First-principles data

crystal, space group, case, functional, remark, result, expt.
Fe2F5, "C2/c, No. 15", -, r²SCAN+U+rVV10, -, formation energy -2.6 eV per atom, -
silver metaphosphate, "C222_1, No. 20", non-spin-polarized, r²SCAN+rVV10, -, volume 15 Å³ per atom, "AgPO3 (P21/c): volume 13.24 Å³/atom (293 K, diffraction)"
Co2Ta3B3Te, "C2/m, No. 12", -, r²SCAN+rVV10, -, largest atomic moment 1.37 μB; magnetisation 0.00 T; size of the spin polarisation at Fermi level 0.0 %; lead of parallel spins over the best other order -6 meV per magnetic atom, -
ScHgRbSe3, "C2/m, No. 12", -, r²SCAN+rVV10, -, formation energy -1.2 eV per atom, -
silicon-I, -, -, PBE, -, Poisson's ratio (Hill average) 0.215; Vickers hardness (empirical estimate) 9.433 GPa; longitudinal speed of sound in a polycrystal 8.681 km/s; transverse speed of sound in a polycrystal 5.232 km/s; elastic Debye temperature 630.0 K, "Poisson's ratio 0.223 (isotropic average of measured elastic constants), microindentation hardness 1150 kgf/mm², longitudinal speed of sound 9050 m/s (average value), transverse speed of sound 5420 m/s (average value), Debye temperature 640 K (diamond, 300 K)"
TiYO3Cl, "C2/m, No. 12", -, r2SCAN, -, volume 15 Å³ per atom, -
ordered W0.5Mo0.5O3, "Pmn2_1, No. 31", "2D sheet, 2-layer slab", r²SCAN+rVV10, doubtful: it includes the strain energy of another functional's geometry, cleavage energy 0.4 J/m², -
copper vanadium telluride, "Fmm2, No. 42", -, HSE06, -, calculated band gap 0.8 eV, -
CuAu-ordered In0.5Ga0.5P, -, +1.5% isotropic strain within the (001) plane, LAK, -, volume 24 Å³ per atom, -
AuBa2As, "Fm-3m, No. 225", -, r²SCAN+rVV10, -, magnetic moment 0.0 μB per atom, -
HgCu2Ba2O4, "C2/m, No. 12", -, r2SCAN, -, density 6.51 g/cm³; energy above competing phases 107 meV/atom; cohesive energy 4.18 eV/atom, -
TaCuTe5, "I-4, No. 82", -, r²SCAN+rVV10, -, density 6.35 g/cm³; energy above competing phases 206 meV/atom; cohesive energy 3.62 eV/atom, -
Th2ZnBaN4, "P-3m1, No. 164", -, HSE06, -, calculated least direct gap 1.80 eV, -
Pb3ScSe4, "Pm-3m, No. 221", -, PBE, -, formation energy -0.7 eV per atom, -
Sn2OF5, "C2/m, No. 12", -, HSE06, -, calculated least direct gap 3.89 eV, -
PbPdSiP4O14, "P2_1/m, No. 11", -, r²SCAN+rVV10, -, formation energy -2.2 eV per atom, -
PdMn2H2, "I4/mmm, No. 139", -, r2SCAN, -, density 7.59 g/cm³; energy above competing phases 89 meV/atom; cohesive energy 3.20 eV/atom; states at Fermi level 0.21 per eV per atom, -
vacancy on a fourfold site neighboring Si in Y2O3 for Δμ(O) = −2 eV, -, -, "VASP (PBEsol, Makov-Payne)", -, depth of the first electron 1.65 eV; relaxation energy of the first electron 0.774 eV; optical depth of the first electron 2.42 eV; correlation energy U 0.566 eV; binding energy 0.632 eV, -
GdB2C2, P4/mbm, -, PBE, -, magnetic moment 1.4 μB per atom, -
ZnKAs, "P6_3/mmc, No. 194", -, WC, -, calculated smallest direct gap 0.360 eV, -
Cu10Li4Na3, "P4/mmm, No. 123", -, r2SCAN, -, magnetic moment 0.0 μB per atom, -
sodium manganese trifluoride, "Pnma, No. 62", -, r²SCAN+U, -, largest atomic moment 4.25 μB; magnetisation 0.00 T; lead of parallel spins over the best other order -22 meV per magnetic atom, -
Cd2SrAs2, "P-3m1, No. 164", -, r²SCAN+rVV10, -, static dielectric constant 19, -
AlGaPt, "Cmm2, No. 35", -, r2SCAN, -, volume 17 Å³ per atom, -
GaIn3Se3S3, "P1, No. 1", -, MACE-MPA-0 (machine-learned potential), -, formation energy -0.5 eV per atom, -
SnB2O3F2, P3, -, HSE06, -, calculated band gap 5.8 eV, "SnB2O3F2 (P31m): band gap 5.1 eV (powder, UV-vis reflectance)"
Na2KBN2, "I4/mmm, No. 139", -, DD-r²SCANH, -, excess of the least direct gap over the band gap by DD-r2SCANH 0.42 eV, -
VRbF3, "P6_3mc, No. 186", -, r²SCAN+U, -, calculated band gap 2.8 eV, -
LuTlTe2, "R3m, No. 160", -, r²SCAN+rVV10, -, density 7.88 g/cm³; cohesive energy 4.10 eV/atom, "LuTlTe2 (α-NaFeO2 type, R-3m): density 7.73 g/cm³ (X-ray density)"
Sc4Zr3O12, R3, -, r2SCAN, -, shear modulus 82 GPa; Young's modulus 216 GPa, -
AlVB, "Cmcm, No. 63", -, PBEsol, -, calculated band gap 0.0 eV, -
Ta2MoC3, "P-3m1, No. 164", -, PBE, doubtful: it includes the strain energy of another functional's geometry, formation energy -0.4 eV per atom, -